formula & space group & system & theory & remark & result & measured \\
\hline
rhombohedral AlFr$_2$O$_{12}$Te$_3$ & R$\bar{3}$m & - & r2SCAN & - & E$_{hull}$ 16 meV per atom; DOS at E$_F$ 0.30 per eV per atom; bare electronic specific heat coefficient γ 13.0 mJ/(mol K²); D$_{calc}$ 6.71 g cm⁻³; DFT+SOC formation energy -1.492 eV/atom & - \\
Ca2NiZn7 & P-4m2 & - & r2SCAN & - & E$_{hull}$ 80 meV per atom; cohesive energy (E$_{coh}$) 2.13 eV/atom; DOS at E$_F$ 0.47 per eV per atom; bare electronic specific heat coefficient γ 11.0 mJ/(mol K²); D$_{calc}$ 5.55 g cm⁻³ & - \\
MgVPt6 & P4/mmm & - & r2SCAN & - & E$_{hull}$ 0.0 meV per atom; cohesive energy (E$_{coh}$) 5.67 eV/atom; DOS at E$_F$ 0.80 per eV per atom; bare electronic specific heat coefficient γ 15.04 mJ/(mol K²); D$_{calc}$ 17.35 g cm⁻³; DFT+SOC formation energy -0.593 eV/atom & - \\
ScNiCu4 & F-43m & - & r2SCAN & - & E$_{hull}$ 61 meV per atom; cohesive energy (E$_{coh}$) 4.19 eV/atom; DOS at E$_F$ 0.77 per eV per atom; bare electronic specific heat coefficient γ 10.86 mJ/(mol K²); D$_{calc}$ 7.68 g cm⁻³ & - \\
monoclinic AlIn$_5$ & Cm & - & r2SCAN & - & cohesive energy (E$_{coh}$) 2.53 eV/atom; DOS at E$_F$ 0.43 per eV per atom; bare electronic specific heat coefficient γ 6.12 mJ/(mol K²); D$_{calc}$ 6.61 g cm⁻³ & - \\
orthorhombic Ag$_4$Ho$_3$Sn$_4$ & Immm & - & r2SCAN & 4f levels left out & E$_{hull}$ 17 meV per atom; DOS at E$_F$ 0.21 per eV per atom; bare electronic specific heat coefficient γ 5.4 mJ/(mol K²); D$_{calc}$ 9.24 g cm⁻³; DFT+SOC formation energy -0.515 eV/atom & - \\
orthorhombic Ir$_3$Mo$_2$V & Pmmm & - & r2SCAN & - & E$_{hull}$ 39 meV per atom; cohesive energy (E$_{coh}$) 6.61 eV/atom; DOS at E$_F$ 0.69 per eV per atom; bare electronic specific heat coefficient γ 9.72 mJ/(mol K²); D$_{calc}$ 15.75 g cm⁻³; DFT+SOC formation energy -0.389 eV/atom & - \\
Ti2NbGa & Fm-3m & - & PBEsol+DMFT & - & electronic specific heat coefficient 8.464 mJ/(mol K²) & - \\
tetragonal Mg$_2$NiZn & P4/mmm & - & PBEsol+DMFT & - & electronic specific heat coefficient 4.004 mJ/(mol K²) & - \\
Ti3Cu4SiGe & P-6 & on the lattice of Hf3Cu4SiGe & PBEsol+DMFT & - & electronic specific heat coefficient 14.490 mJ/(mol K²) & - \\
Mo12Ga2AlSi & Pmmm & - & r2SCAN & - & E$_{hull}$ 2 meV per atom; cohesive energy (E$_{coh}$) 5.34 eV/atom; DOS at E$_F$ 0.47 per eV per atom; bare electronic specific heat coefficient γ 17.9 mJ/(mol K²); D$_{calc}$ 9.34 g cm⁻³ & - \\
monoclinic B$_4$Co$_3$Mn & Pm & - & r²SCAN+DMFT at 600 K with a fixed double counting & - & smaller of the magnetic-ion shares of the valence and conduction band edge states in DMFT, taken as 0 when no gap exists or a wide band sets it 0.00 %; electronic heat capacity coefficient by DMFT 21.6 mJ/(mol K²) & - \\
trigonal SSe$_2$Sr$_3$ & P$\bar{3}$m1 & - & r2SCAN & - & absolute entropy at 298.15 K 229.98 J/(mol K) & - \\
tetragonal Hf$_2$NiSi$_2$ & P4/mbm & - & r2SCAN & - & E$_{hull}$ 115 meV per atom; cohesive energy (E$_{coh}$) 6.13 eV/atom; DOS at E$_F$ 0.36 per eV per atom; bare electronic specific heat coefficient γ 4.25 mJ/(mol K²); D$_{calc}$ 10.1 g cm⁻³; DFT+SOC formation energy -0.785 eV/atom & - \\
tetragonal AgRhW$_2$ & P4/mmm & - & PBEsol+DMFT & - & electronic specific heat coefficient 10.068 mJ/(mol K²) & - \\
orthorhombic AsK$_2$Tl & Pbcm & - & r²SCAN+rVV10 & - & E$_{hull}$ 0.0 meV per atom; cohesive energy (E$_{coh}$) 2.25 eV/atom; DOS at E$_F$ 0.15 per eV per atom; bare electronic specific heat coefficient γ 1.44 mJ/(mol K²); D$_{calc}$ 4.61 g cm⁻³; DFT+SOC formation energy -0.444 eV/atom & - \\
Nb2Cr3B4 & P21/c & - & r2SCAN & - & E$_{hull}$ 0.0 meV per atom; cohesive energy (E$_{coh}$) 5.92 eV/atom; DOS at E$_F$ 0.49 per eV per atom; bare electronic specific heat coefficient γ 10.35 mJ/(mol K²); D$_{calc}$ 7.14 g cm⁻³ & - \\
monoclinic CuPd$_3$Sr$_3$ & C2/m & - & r2SCAN & - & E$_{hull}$ 34 meV per atom; cohesive energy (E$_{coh}$) 3.57 eV/atom; DOS at E$_F$ 0.30 per eV per atom; bare electronic specific heat coefficient γ 4.90 mJ/(mol K²); D$_{calc}$ 6.20 g cm⁻³ & - \\
orthorhombic Al$_2$O$_5$V & Cmcm & - & harmonic phonons (r²SCAN+U, with PBEsol+U's Born charges) & - & ratio of upper to lower edge of the lowest phonon band gap (r2SCAN+U, 1 if no gap) 1; zero-point vibrational energy (ZPVE) calculated with r2SCAN+U 84.3 meV per atom; lattice vibrational entropy at 298 K from r²SCAN+U harmonic phonons 109.6 J/(mol K); vibrational heat capacity C$_v$ at 298 K from r2SCAN+U harmonic phonons 135.2 J/(mol K) & - \\
trigonal PtSe$_4$Ti & P$\bar{3}$m1 & at the lattice parameters of TiPtS$_4$ & PBEsol+DMFT & - & electronic specific heat coefficient 3.528 mJ/(mol K²) & - \\
CaMgPb & Pnma & - & PBEsol & - & lowest ω$_{opt}$(Γ) (< 0 if imaginary) 47.01 1/cm; mean linear expansion coefficient α at 300 K 17.86 ppm/K; Grüneisen parameter at 300 K 1.456; isobaric heat capacity at 300 K 73.86 J/(mol K); absolute entropy at 298.15 K 118.74 J/(mol K) & - \\
monoclinic Cl$_2$Hg$_2$O$_2$Sr & P2$_1$/c & - & r2SCAN & - & C$_V$,m at 50 K 65.1 J/(mol K); C$_V$,m at 100 K 107.8 J/(mol K); C$_V$,m at 200 K 142.8 J/(mol K); C$_V$,m at 298 K 156.8 J/(mol K); C$_V$,m at 600 K 169.4 J/(mol K); C$_V$,m at 1000 K 172.9 J/(mol K) & - \\
tetragonal Co$_4$Ir$_3$ (001) surface & I4/mmm & 12.2 Å thick film & PBEsol+DMFT & - & electronic specific heat coefficient 114.10 mJ/(mol K²) & - \\
orthorhombic MgNi$_5$ & Cmmm & - & PBEsol+DMFT & - & electronic specific heat coefficient 70.08 mJ/(mol K²) & - \\
tetragonal Al$_3$RhRu$_2$ & P4/mmm & - & PBEsol+DMFT & - & electronic specific heat coefficient 9.864 mJ/(mol K²) & - \\
trigonal Cu$_2$Rh & P$\bar{3}$m1 & - & r2SCAN & - & E$_{hull}$ 34 meV per atom; cohesive energy (E$_{coh}$) 4.38 eV/atom; DOS at E$_F$ 0.54 per eV per atom; bare electronic specific heat coefficient γ 3.84 mJ/(mol K²); D$_{calc}$ 10.25 g cm⁻³ & - \\
chalcopyrite zinc tin arsenide (ZnSnAs2) & I$\bar{4}$2d & - & r²SCAN+rVV10 & - & 300 K volume 25.14 Å³/atom; density at 300 K 5.51 g cm⁻³; static-lattice bulk modulus 65 GPa; bulk modulus (0 K) 64 GPa; bulk modulus (300 K) 63 GPa; C$_p$(300 K) 94.8 J/(mol K) & volume 25.04 Å³/atom (diffraction), density 5.53 g/cm³ (chalcopyrite, pycnometric), heat capacity 96.4 J/(mol K) \\
monoclinic Mn$_2$Se$_6$SnTl$_2$ & C2/m & - & r²SCAN+rVV10 & - & E$_{hull}$ 30 meV per atom; cohesive energy (E$_{coh}$) 3.44 eV/atom; DOS at E$_F$ 0.33 per eV per atom; bare electronic specific heat coefficient γ 8.6 mJ/(mol K²); D$_{calc}$ 6.51 g cm⁻³; DFT+SOC formation energy -0.569 eV/atom & - \\
Mn4Rh3Pt & I4/mmm & - & r²SCAN, harmonic & - & upper edge divided by lower edge of the lowest-frequency gap in the r2SCAN phonon spectrum (set to 1 without a gap) 1; r2SCAN ZPE 31.5 meV per atom; r2SCAN phonon entropy S$_{ph}$(298 K) 258.4 J/(mol K) & - \\
rhombohedral Ag$_4$Co$_3$IrTe$_8$ & R$\bar{3}$m & (0001) biaxial strain, ε$_∥$ = -3%, ε$_⊥$ = 0 & PBEsol+DMFT & - & electronic specific heat coefficient 20.29 mJ/(mol K²) & - \\
MoPt2-type VPt2 & Immm & - & PBEsol+DMFT & - & electronic specific heat coefficient 6.186 mJ/(mol K²) & - \\
cubic CrSbSe & P2$_1$3 & - & r2SCAN & - & C$_V$,m at 50 K 21.3 J/(mol K); C$_V$,m at 100 K 48.0 J/(mol K); C$_V$,m at 200 K 66.0 J/(mol K); C$_V$,m at 298 K 70.5 J/(mol K); C$_V$,m at 600 K 73.8 J/(mol K); C$_V$,m at 1000 K 74.4 J/(mol K) & - \\